Crystal; Symmetry; Case; Functional; Remark; Result; lab value
orthorhombic NaIrIn3; Cmmm; -; r2SCAN; -; "interband imaginary permittivity ε″ at 3 eV 13; interband imaginary permittivity ε″ at 5 eV 6.1"; -
monoclinic HfV2O6; C2/m; -; r2SCAN+U; -; "O rms displacement from equilibrium along a, ⟨u_a²⟩^(1/2), at 298 K 0.100 Å; b-axis RMS displacement of O at 298 K 0.091 Å; √⟨u_c²⟩ of O at 298 K 0.091 Å"; -
rhombohedral Ba2CaPt7Al2; R-3m; -; r2SCAN; -; "C11 192 GPa; C12 82.6 GPa; C13 82.5 GPa; C33 169 GPa; C44 38.7 GPa; C14 8.6 GPa"; -
film of orthorhombic Co2Si(001) on apatite Ca5P3O12F(10-11); -; -; r2SCAN+rVV10; -; "shortest film–substrate distance 1.75 Å; interface dipole Δ 1.34 eV"; -
monoclinic Mn5FeO12; C2/m; -; r2SCAN+U+rVV10; -; "valence-band hole effective mass at an angle of 2° to a 2.5 m_e; hole effective mass along [010] 4.6 m_e; effective mass of holes at 2° to the ab-plane normal 40 m_e"; -
tetragonal Zn2SnS4; I-42m; -; r2SCAN; -; "mean on-site interatomic force constant (IFC) for Zn 106 N/m; mean on-site interatomic force constant (IFC) for Sn 235 N/m; mean on-site interatomic force constant (IFC) for S 141 N/m"; -
a-Ta0.51Te0.49O2.255; -; -; r2SCAN+rVV10; a learned potential made the glass; "Cahill-Pohl minimum thermal conductivity at room temperature 0.66 W/(m K); high-temperature k_min from the Cahill model 0.69 W/(m K); longitudinal sound velocity v_l 3.49 km/s; S-wave velocity 2.01 km/s"; -
tetragonal InAl2N3; I-4m2; (001) in-plane biaxial strain of +0.5%; MACE-MPA-0 (machine-learned potential); -; "energy relative to the unstrained structure 0.381 meV/atom; mean biaxial stress (tension positive) 0.996 GPa"; -
monoclinic Mn3O(PO4)3; P2_1/m; -; r2SCAN; -; magnetic moment per atom 0.0 Bohr magnetons per atom; -
tetragonal WMo6Cr; P4/mmm; -; r2SCAN; -; "average Bader volume per W atom 16.6 Å^3; average Bader volume per Mo atom 15.6 Å^3; average Bader volume per Cr atom 12.0 Å^3"; -
orthorhombic BeHg3TeS3; Amm2; -; PBEsol+D3(BJ); doubtful: it includes the strain energy of another functional's geometry; heat of formation -0.3 eV per atom; -
cubic SnTe3O8; Ia-3; H interstitial defect (H_i), Δμ at the growth limit of lowest defect ΔH_f; r2SCAN with HSE06 band edges; -; defect formation energy with E_F halfway between the VBM and CBM 0.13 eV; -
ScO2; P-1; -; PBEsol; without LO-TO splitting; maximum zone-center phonon frequency (no LO-TO splitting) 1040 cm⁻¹; -
4H-SiC; P63mc; F on C's site next to Ti on Si's site; HSE06; -; "pairing energy (positive if bound) for Fermi level at the valence band maximum 0.75 eV; pairing energy (positive if bound) for Fermi level in the middle of the gap 0.89 eV; pairing energy (positive if bound) for Fermi level at the conduction band minimum 2.16 eV; pairing energy (positive if bound) for neutral pair from neutral constituents 1.80 eV"; -
rhombohedral ordered Mg0.5Cd0.5O; R-3m; Cd self-interstitial (Cd_i); r2SCAN with HSE06 band edges; further charges may be stable; "(2+/0) defect level above the top of the valence band 2.81 eV; (2+/0) defect level below the bottom of the conduction band 0.12 eV"; -
cubic barium calcium tungsten oxide; Fm-3m; -; HSE06; -; "theoretical minimum direct energy gap 4.32 eV; bandgap calculated with spin–orbit coupling (SOC) 4.25 eV; theoretical minimum direct band gap with spin-orbit coupling 4.31 eV"; Ba2CaWO6 (I4/m): band gap 3.6 eV (powder, diffuse reflectance), optical gap 3.6 eV (at room temperature, from the onset of optical absorption)
SrAlGeF; P4/nmm; at 300 K; r2SCAN; -; "median v_g (heat carriers, lowest-κ direction) 1.9 km/s; median τ of heat-carrying phonons along the direction of lowest κ 27 ps"; -
AgMnTeO6; P-31c; -; r2SCAN; "has imaginary modes; may be too low, without LO-TO splitting"; phonon cut-off frequency ν_max 686 cm⁻¹; -
monoclinic PtGeO4; C2/m; 300 K; r2SCAN+rVV10; -; "wavenumber below which modes carry 50% of the heat in a polycrystal with 100 nm grains 113 cm⁻¹; wavenumber below which modes carry 90% of the heat in a polycrystal with 100 nm grains 236 cm⁻¹"; -
tetragonal Ce5Sn3; I4/mcm; -; r2SCAN; -; "nearest-neighbour Ce–Ce distance 3.11 Å; nearest-neighbour Sn–Sn distance 3.11 Å; nearest-neighbour Ce–Sn distance 3.26 Å"; -
orthorhombic Ca4CuAl3; Pmm2; -; r2SCAN; -; "average Bader volume per Ca atom 16.8 Å^3; average Bader volume per Cu atom 37.2 Å^3; average Bader volume per Al atom 37.4 Å^3"; -
Ni5SnGe; P4/mmm; -; r2SCAN; -; electronic density of states at the Fermi level N(E_F) 0.19 per eV per atom; -
orthorhombic CsBaPS4; Pnma; -; r2SCAN and r2SCAN+rVV10; -; "electronic contribution to the dielectric constant 4.02; ε_ion 4.73; n 2.00; Δn 0.042; reflectance in the transparent region below the gap 0.112; α_el 23.7 Å³ per formula unit"; -
YZrAu; P21/m; -; r2SCAN; -; DOS(E_F) (with SOC) 0.85 per eV per atom; -
cubic carbon; Fd-3m; under +2.25% shear between [001] and [110]; N12; -; "lowest q = 0 optical phonon frequency ν_opt (minus sign if imaginary) 1266 cm⁻¹; average ε_∞ 6.490; static refractive index n(0) averaged over directions 2.547"; unstrained C (diamond, Fd-3m): electronic permittivity 5.5, refractive index 2.38 (293 K, optical)
rhombohedral ordered Hg0.5Zn0.5Se0.5S0.5; R3m; n-type carriers; HSE06 + spin-orbit coupling; -; "maximum S²σ/τ at room temperature 1.3 ×10¹⁰ W/(m K² s); maximum S²σ/τ at 600 K 3.5 ×10¹⁰ W/(m K² s); maximum S²σ/τ at 900 K 6.3 ×10¹⁰ W/(m K² s)"; -
rhombohedral In3Ga3Sn; R-3; -; r2SCAN; elastically unstable; C15 0.0 GPa; -
monoclinic InGa4AlNSb5; Cm; -; PBEsol; -; heat of formation 0.0 eV per atom; -
rhombohedral LaBN2; R-3m; -; PBEsol; -; electron effective mass 0.48 m_e; -
RbZn4SbO7; P63mc; -; r2SCAN; -; "average Bader volume per Rb atom 21.9 Å^3; average Bader volume per Zn atom 10.2 Å^3; average Bader volume per Sb atom 9.2 Å^3; average Bader volume per O atom 13.1 Å^3"; -
eta-Fe5Si3; -; Li incorporated on the Fe sublattice (Li_Fe) (8-fold site), 10% Li-doped; WC; -; "N(E) within ~0.4 eV of E_F 0.771 states/eV per atom; spin polarisation of the electronic states near the Fermi level -30.37 %; total spin moment m_s of the cell 11.89 Bohr magnetons; maximum spin magnetic moment on a single atom 1.580 Bohr magnetons"; -
K2Ge4O7; P-3m1; -; r2SCAN shifted to the HSE06 gap; -; "direct absorption onset at α = 1 μm⁻¹ 4.67 eV; theoretical onset–gap separation (E_onset − E_gap) 0.31 eV; direct absorption onset at α = 10 μm⁻¹ 4.77 eV; linear absorption coefficient (direct transitions, 589 nm) 0.00 per μm; limiting efficiency of a 0.5-micrometre-thick solar cell based on the direct absorption spectrum 0.0 %"; -